DFT results

Task: estimate the r2SCAN+U shifted to the HSE06 gap result for bismuth nickel ruthenium oxide (Bi₂NiRuO₆) [P2₁/c].
Answer: calculated onset above band gap 0.07 eV, onset of direct absorption at 10 per μm 2.18 eV, direct absorption at 589 nm 4.1 per μm and efficiency of an ideal solar cell 0.5 μm thick by direct absorption 20.9 %

Q: What does r2SCAN+rVV10 with HSE06 band edges give for AgAlSe$_{2}$(110)/BeO(10-10)?
A: The valence offset (film less substrate) is 3.19 eV and the conduction offset (film less substrate) is -4.09 eV.

Q: What does r²SCAN give for Hf$_{3}$TaMn$_{4}$ [#123]?
A: The states at Fermi level with spin-orbit coupling is 0.76 per eV per atom and the cohesive energy with spin-orbit coupling is 4.85 eV/atom.

Q: What does r2SCAN+rVV10 give for non-crystalline Si–H (51 at.% Si and 49 at.% H, 1.983 g/cm3) (remark: a learned potential made the glass; this method failed its lab check; its conductivities tend to be low)?
A: The Allen-Feldman thermal conductivity (600 K) is 0.619 W/(m K).

Q: What does r²SCAN give for pyrite-type platinum diantimonide [#205]?
A: The formation energy is -0.53 eV/atom.
As measured, it has a formation enthalpy of -161 kJ/mol (at 298 K, by direct synthesis calorimetry).

Task: estimate the HSE result for MgZnSSe [P4/mmm].
Answer: calculated band gap 0.00 eV

Q: What does HSE give for ordered GaP$_{0.25}$As$_{0.25}$Sb$_{0.5}$ [#25] (-0.75% uniaxial strain parallel to [010])?
A: The lowest optical phonon at the zone centre (negative if imaginary) is 59.42 cm⁻¹.

Q: What does HSE give for C$_{6}$H$_{12}$Cl$_{2}$CuN$_{4}$O$_{4}$ [#14]?
A: The calculated band gap is 3.88 eV.

Q: What does r2SCAN+rVV10 with HSE06 band edges give for Y at the Th position in SrThBr$_{6}$ [#51] (remark: further charges may be stable)?
A: The zero phonon line (electron capture at charge 0) is 2.91 eV, the relaxation energy (electron capture at charge 0) is 1.05 eV, the mean phonon energy (electron capture at charge 0) is 17 meV, the lower bound on the Huang Rhys factor (electron capture at charge 0) is 60.1, the classical barrier to nonradiative capture (electron capture at charge 0) is 0.83 eV and the emission peak if radiative (electron capture at charge 0) is 1.87 eV.

Q: What does r²SCAN give for GdAsO$_{3}$ [#14]?
A: The field gradient Vzz (Gd) is 9.80 ×10²¹ V/m², the field gradient's asymmetry (Gd) is 0.72, the quadrupole coupling size (Gd) is 301 MHz, the highest NQR line (Gd) is 163 MHz, the field gradient Vzz (As) is -27.1 ×10²¹ V/m² and the field gradient's asymmetry (As) is 0.14.

Q: What does r²SCAN give for recoil-free γ-ray resonance absorption by tin-119 in Ti$_{6}$SnSb [#38]?
A: The isomer shift against CaSnO3 or SnO2 (Sn) is 1.51 mm/s, the quadrupole splitting (Sn) is -0.25 mm/s, the field gradient Vzz (Sn) is 2.87 ×10²¹ V/m² and the field gradient's asymmetry (Sn) is 0.67.

Q: What does r²SCAN give for SrScMgPt2 [I-4m2]?
A: The reflectance (450 nm) is 38 %, the reflectance (550 nm) is 46 %, the reflectance (633 nm) is 49 % and the reflectance (650 nm) is 50 %.

Q: What does r²SCAN give for rock-salt yttrium monoselenide?
A: The lattice constant a is 5.760 Å, the density is 5.836 g/cm³, the mean distance to the nearest neighbour is 2.880 Å and the shortest distance from Y to another atom is 2.880 Å.
When it is measured, a = 5.75 Å (diffraction).

Task: estimate the r²SCAN result for cotunnite-type calcium hydride.
Answer: vibrational free energy (50 K) 120 meV/atom, vibrational free energy (100 K) 119 meV/atom, vibrational free energy (200 K) 114 meV/atom, vibrational free energy (298 K) 104 meV/atom, vibrational free energy (600 K) 49 meV/atom and vibrational free energy (1000 K) -71 meV/atom

Task: estimate the r2SCAN+rVV10 with HSE06 band edges result for a Se self-interstitial in ordered Cd$_{0.5}$Zn$_{0.5}$Se [#122].
Answer: zero phonon line (electron capture at charge +1) 1.53 eV, relaxation energy (electron capture at charge +1) 0.25 eV, mean phonon energy (electron capture at charge +1) 22 meV, lower bound on the Huang Rhys factor (electron capture at charge +1) 11.0, classical barrier to nonradiative capture (electron capture at charge +1) 1.68 eV and emission peak if radiative (electron capture at charge +1) 1.29 eV

Task: estimate the r²SCAN result for AgPd2Se3 [P-3m1].
Answer: shear modulus 19.2 GPa, Young's modulus 52.2 GPa, Poisson ratio 0.36, density 7.52 g/cm³, hydrostatic bulk modulus 61.0 GPa and universal anisotropy index 1.5

Q: What does r²SCAN give for CsAsOF$_{4}$ [#14]?
A: The highest phonon frequency is 761 cm-1, the mean phonon frequency is 321 cm-1, the Debye temperature of the mean phonon frequency is 615 K, the widest phonon gap is 48 cm-1, the zero point energy is 59.6 meV/atom and the isochoric specific heat at 298 K is 0.457 J/(g K).

Task: estimate the r2SCAN+rVV10 result for RhS$_{2}$O$_{6}$F$_{2}$ [#2].
Answer: Neel temperature 1.7 K, mean field temperature 3.3 K and Curie Weiss temperature -0.63 K

Q: What does r2SCAN+rVV10 give for K$_{5}$ZnO$_{2}$Te [#123]?
A: The formation energy is -1.24 eV/atom.

Q: What does HSE06 + SOC give for p-type transport in β-potassium silanide [#62]?
A: The Seebeck coefficient at 900 K (doping 1e+18 per cm³) is 746 μV/K, the Seebeck coefficient at 900 K (doping 1e+19 per cm³) is 547 μV/K, the Seebeck coefficient at 900 K (doping 1e+20 per cm³) is 349 μV/K and the Seebeck coefficient at 900 K (doping 1e+21 per cm³) is 149 μV/K.

Task: estimate the r²SCAN result for LaAg$_{3}$Au [#11].
Answer: colour CIELAB (L*) 80, colour CIELAB (a*) 2, colour CIELAB (b*) 7 and colour CIELAB (C*) 7

Q: What does r2SCAN+rVV10 give for C$_{36}$H$_{26}$Cl$_{2}$N$_{2}$O$_{8}$ [#2]?
A: The field gradient Vzz (N) is 2.41 ×10²¹ V/m², the field gradient's asymmetry (N) is 0.48, the quadrupole coupling size (N) is 1.19 MHz, the highest NQR line (N) is 1.04 MHz, the field gradient Vzz (Cl) is 34.2 ×10²¹ V/m² and the field gradient's asymmetry (Cl) is 0.15.

Task: estimate the r²SCAN result for SrAuScSe$_{3}$ [#11].
Answer: energy above hull 66 meV/atom, cohesive energy 4.38 eV/atom, density 6.48 g/cm³ and formation energy with spin-orbit coupling -1.578 eV/atom

Q: What does r2SCAN with HSE06 band edges give for F at the O position in CaY$_{2}$O$_{4}$ [#63] (4c site (0, 0.47, 0.25), most favorable growth conditions for this defect) (remark: further charges may be stable)?
A: The formation energy with Fermi level at valence band top (charge +1) is -4.23 eV and the formation energy with Fermi level at valence band top (charge 0) is 0.47 eV.